Computed values

GeSi8C9 (I-4m2), temperature: 300
functional: hybrid DFT (HSE06)
κ_L along the highest-κ_L direction (BTE, HSE06, 300 K): 236.21 W/(m·K)
orientation-averaged phonon thermal conductivity at 300 K excluding phonon-isotope scattering (BTE with the HSE06 hybrid functional): 254.68 W/(m·K)
fractional four-phonon scattering rate Γ_4/Γ_tot of heat-carrying phonons at 300 K from the HSE06 Boltzmann transport equation (BTE): 1.1 %
Λ at κ_cum/κ_L = 0.5 (HSE06 phonon BTE, 300 K): 754.4 nm
HSE06 lattice thermal conductivity in the a direction at 300 K from the phonon BTE: 198.20 W/(m·K)
b-axis lattice thermal conductivity at 300 K (HSE06, phonon BTE): 198.20 W/(m·K)

1T-SnSe2, temperature: 300
functional: HSE06+D3
κ_L along the highest-κ_L direction (BTE, HSE06, 300 K): 9.56 W/(m·K)
orientation-averaged phonon thermal conductivity at 300 K excluding phonon-isotope scattering (BTE with the HSE06 hybrid functional): 7.22 W/(m·K)
fractional four-phonon scattering rate Γ_4/Γ_tot of heat-carrying phonons at 300 K from the HSE06 Boltzmann transport equation (BTE): 4.3 %
Λ at κ_cum/κ_L = 0.5 (HSE06 phonon BTE, 300 K): 30.2 nm
HSE06 lattice thermal conductivity in the a direction at 300 K from the phonon BTE: 9.56 W/(m·K)
b-axis lattice thermal conductivity at 300 K (HSE06, phonon BTE): 9.56 W/(m·K)
experimental value: thermal conductivity = 6.9 W/(m K) (single crystal, in the basal plane, 300 K, laser flash)

α-Zr(SO4)2
functional: hybrid DFT (HSE06)
κ_L along the highest-κ_L direction (BTE, HSE06, 300 K): 1.57 W/(m·K)